{"compound": "Zr3Pt2In3", "space_group": "P-62m", "method": "DFT (r2SCAN)", "electric field gradient V_zz at Zr [×10²¹ V/m²]": 8.08, "asymmetry parameter of the electric field gradient at Zr": 0.44, "absolute value of the nuclear quadrupole coupling constant of zirconium [MHz]": 34.4, "Zr NQR frequency ν_NQR (highest line) [MHz]": 9.96, "electric field gradient V_zz at In [×10²¹ V/m²]": -8.50, "asymmetry parameter of the electric field gradient at In": 0.32}
{"compound": "La(CN2)Cl", "space_group": "P21/m, No. 11", "method": "DFT (r2SCAN)", "vibrational free energy at 50 K [meV per atom]": 85, "vibrational free energy at 100 K [meV per atom]": 83, "vibrational free energy at 200 K [meV per atom]": 71, "vibrational free energy at 298 K [meV per atom]": 51, "vibrational free energy at 600 K [meV per atom]": -44, "vibrational free energy at 1000 K [meV per atom]": -221}
{"compound": "Al3PAsSb", "space_group": "P3m1", "method": "DFT-PBEsol", "bulk modulus B [GPa]": 68}
{"compound": "amorphous 66.7ZnO-22Ga2O3-11.3In2O3 (mol%)", "method": "r2SCAN with HSE06's shift", "remark": "a learned potential made the glass", "index of refraction at 633 nm": 2.007}
{"compound": "Ni-In-Al compound Ni6InAl", "space_group": "P4/mmm, No. 123", "method": "DFT (r2SCAN)", "relative change in magnetic moment per unit volumetric strain, (dM/M)/(dV/V)": 1.06, "modulus of hydrostatic compression [GPa]": 186}
{"compound": "tetragonal WSi2", "space_group": "I4/mmm", "measured": "plasma energy = 1.7 eV (in the basal plane, optical)", "method": "PBEsol + spin-orbit coupling", "plasma frequency ω_p [eV]": 2.7, "v_F,rms [×10⁶ m/s]": 0.71, "N_↑(E_F) + N_↓(E_F) [per eV per atom]": 0.07, "electron–phonon coupling constant λ": 0.08, "electron-phonon coupling parameter for transport": 0.08, "λ_tr-weighted median phonon energy [meV]": 24}
{"compound": "Rb3GdSc2O6 (rubidium gadolinium scandium oxide)", "space_group": "C2/m, No. 12", "method": "an estimate of Ce³⁺'s light (PBEsol ΔSCF and a learned potential's force constants)", "estimated Stokes shift of the Ce³⁺ emission [eV]": 0.25, "predicted full width at half maximum of each of the two Ce³⁺ emission sub-bands at 300 K [meV]": 222}
{"compound": "SnV3O8", "space_group": "P1", "method": "r2SCAN+U", "net spin moment [Bohr magnetons per atom]": 0.25}